DFT results

With HSE06 hybrid DFT, we obtain for NiRuS4 in P21/c a theoretical bandgap energy of 1.6 eV.
Calculations on monoclinic Cl₃La₅O₁₀Te₂ in C2/m with HSE06 hybrid DFT yield a theoretical bandgap energy of 4.9 eV.
With DFT (PBEsol), we obtain for hexagonal AgTi in P6̄m2 a theoretical bandgap energy of 0.0 eV.
With HSE06 hybrid DFT, we obtain for SnNb2O6 in Pbcn a theoretical bandgap energy of 3.1 eV. Measurements on SnNb2O6 (C2/c) find a band gap of 2.4 eV.
Calculations on trigonal LiMgNaSe₂ in P3m1 with HSE06 hybrid DFT yield a theoretical bandgap energy of 3.1 eV.
With HSE06 hybrid DFT, we obtain for triclinic Br₈KNa₂Nb in P1̄ a theoretical bandgap energy of 1.6 eV.
Calculations on monoclinic Br₄InKRb₂ in P2/m with HSE06 hybrid DFT yield a theoretical bandgap energy of 3.8 eV.
Calculations on hexagonal niobium(II) sulfide in P6̄m2 (+2.25% biaxial strain parallel to (0001)) with HSE06 hybrid DFT yield a theoretical bandgap energy of 0.0 eV.
With HSE06 hybrid DFT, we obtain for rhombohedral ordered CdTe₀.₅S₀.₅ in R3m a theoretical bandgap energy of 0.9 eV.
Calculations on monoclinic nickel thiogallate in C2 with HSE06 hybrid DFT yield a theoretical bandgap energy of 2.0 eV. In experiments on NiGa2S4 (trigonal layered, P-3m1), the optical gap is 1.5 eV (single crystal, reflectance with Kramers-Kronig analysis).
Calculations on tetragonal B₂Fe₅Si in I4/mcm with r2SCAN meta-GGA yield a theoretical bandgap energy of 0.0 eV. When B2Fe5Si (I4/mcm) is measured, the band gap is 0 eV (metallic, no gap).
Calculations on LiBa4Ga5Se12 in P-421c with LAK yield a theoretical bandgap energy of 2.6 eV.